Compound; Space group; Functional; Result; experimental value
WMoPt2; Pmm2; PBEsol+DMFT; Sommerfeld parameter γ 7.428 mJ/(mol K²); -
Nb2Ni3Ru3; Pmmm; r2SCAN meta-GGA; "E above hull 3 meV/atom; cohesion energy 5.95 eV per atom; total density of states (TDOS) at EF 0.69 per eV per atom; bare Sommerfeld coefficient 13.04 mJ/(mol K²); ρ_calc 10.37 g/cm^3"; -
Zr4SnC2Te; P-6m2; r2SCAN meta-GGA; "E above hull 31 meV/atom; cohesion energy 6.38 eV per atom; total density of states (TDOS) at EF 0.33 per eV per atom; bare Sommerfeld coefficient 6.24 mJ/(mol K²); ρ_calc 7.24 g/cm^3; DFT+SOC formation energy -0.942 eV per atom"; -
Ba2SrIn; P4mm; r2SCAN meta-GGA; "E above hull 49 meV/atom; cohesion energy 2.37 eV per atom; total density of states (TDOS) at EF 0.37 per eV per atom; bare Sommerfeld coefficient 3.52 mJ/(mol K²); ρ_calc 3.97 g/cm^3"; -
NbMoSe4; P-6m2; r2SCAN+rVV10; "E above hull 17 meV/atom; cohesion energy 4.79 eV per atom; total density of states (TDOS) at EF 0.12 per eV per atom; bare Sommerfeld coefficient 1.68 mJ/(mol K²); ρ_calc 6.51 g/cm^3"; -
Ba4Ir3O10; P21/c; r2SCAN meta-GGA; "isochoric molar heat capacity at 50 K 94 J/(mol K); isochoric molar heat capacity at 100 K 184 J/(mol K); isochoric molar heat capacity at 200 K 296 J/(mol K); isochoric molar heat capacity at 298 K 350 J/(mol K); isochoric molar heat capacity at 600 K 401 J/(mol K); isochoric molar heat capacity at 1000 K 416 J/(mol K)"; -
alpha-Sr2VO4; -; PBEsol+DMFT; Sommerfeld parameter γ 34.580 mJ/(mol K²); -
Sr2STe; R-3m; DFT (PBEsol); "lowest optical-branch frequency at the BZ center (negative for an imaginary mode) 98.64 cm^-1; orientation-averaged linear thermal expansion coefficient αL(300 K) 14.75 ppm/°C; basal-plane linear expansion coefficient α⊥ at room temperature 15.64 ppm/°C; linear thermal expansion coefficient parallel to the c axis at room temperature 12.96 ppm/°C; macroscopic Grüneisen parameter at room temperature 1.477; Cp (300 K) 98.40 J/(mol K)"; -
GaAlSn; P21/m; r2SCAN meta-GGA; "E above hull 157 meV/atom; cohesion energy 3.07 eV per atom; total density of states (TDOS) at EF 0.40 per eV per atom; bare Sommerfeld coefficient 2.85 mJ/(mol K²); ρ_calc 5.66 g/cm^3; DFT+SOC formation energy 0.157 eV per atom"; -
La3Rh2Cu2Ge2Si2; Immm; r2SCAN meta-GGA; "E above hull 15 meV/atom; cohesion energy 5.23 eV per atom; total density of states (TDOS) at EF 0.54 per eV per atom; bare Sommerfeld coefficient 14.0 mJ/(mol K²); ρ_calc 7.26 g/cm^3"; -
Y3Mg3N; Fd-3m; r2SCAN meta-GGA; "E above hull 61 meV/atom; cohesion energy 3.76 eV per atom; total density of states (TDOS) at EF 0.49 per eV per atom; bare Sommerfeld coefficient 8.12 mJ/(mol K²); ρ_calc 3.73 g/cm^3"; -
B2 NiAl; -; first-order quasi-harmonic phonons in HSE06 (with r2SCAN's k-mesh correction); "average linear thermal expansion coefficient at room temperature (HSE06) 12.3 ppm/°C; HSE06 average coefficient of linear thermal expansion between 300 and 1000 K 13.3 ppm/°C; Grüneisen γ (300 K, HSE06) 1.95; thermal pressure coefficient γV at room temperature calculated with HSE06 6.16 MPa/K; KR (300 K, HSE06) 162.5 GPa; isobaric molar heat capacity at room temperature using the HSE06 hybrid functional 46.0 J/(mol K)"; linear thermal expansion coefficient = 15.1 10⁻⁶/K (B2 (CsCl type)), bulk modulus = 158 GPa, heat capacity = 10.984 cal/(mol K) (298 K)